Calculated properties

Calculations on C14H12N2O [P-1, #2] with r2SCAN+rVV10 yield an average volume per atom of 9.0 Å³/atom.
With DFT (r2SCAN), we obtain for Zr2VPdN [P4/mmm, #123] an average volume per atom of 15.7 Å³/atom.
Calculations on SiTe [P-3m1, #164] with r2SCAN+rVV10 yield an average volume per atom of 27.3 Å³/atom.
Calculations on Cr2TiO5 [C2/c, #15] with DFT (r2SCAN) yield an average volume per atom of 10.1 Å³/atom.
With DFT (r2SCAN), we obtain for Ti3PdIn4 [P4/mmm, #123] an average volume per atom of 18.8 Å³/atom.
With DFT (r2SCAN), we obtain for HfZr2Ni4As4 [Pm] an average volume per atom of 16.0 Å³/atom.
With DFT (r2SCAN), we obtain for Sr2Pd2Al [Fdd2, #43] an average volume per atom of 24.7 Å³/atom. Experimentally, it has a volume of 24.52 Å³/atom (293 K, diffraction).
Calculations on PbSnSSe [P2/m, #10] (-1.6% (010) biaxial strain) with DFT (r2SCAN) yield an average volume per atom of 26.5 Å³/atom.
Calculations on Li2H6PtO6 [P-3] with HSE06+D3 yield an average volume per atom of 7.3 Å³/atom.
With DFT (r2SCAN), we obtain for CdPuO4 [Cmmm] an average volume per atom of 14.0 Å³/atom.
With DFT (r2SCAN), we obtain for Ba12CaAu6 [Im-3, #204] an average volume per atom of 45.9 Å³/atom.
Calculations on corundum-type Ti2O3 [R-3c] with DFT (r2SCAN) yield an average volume per atom of 10.3 Å³/atom. In experiments on it, the volume is 10.44 Å³/atom (diffraction).
Calculations on chalcopyrite ZnSnN2 (under an applied pressure of 5 GPa) with ωB97X yield an average volume per atom of 13.2 Å³/atom.
With DFT (r2SCAN), we obtain for GaAl5P3Bi3 [Pmm2] an average volume per atom of 25.5 Å³/atom.
With HISS, we obtain for Ca3LaRh4Sn8 [Cm, #8] (under an applied pressure of 3 GPa) an average volume per atom of 21.4 Å³/atom.
Calculations on La4SiTe2S [P2/m, #10] with r2SCAN+rVV10 yield an average volume per atom of 30.8 Å³/atom.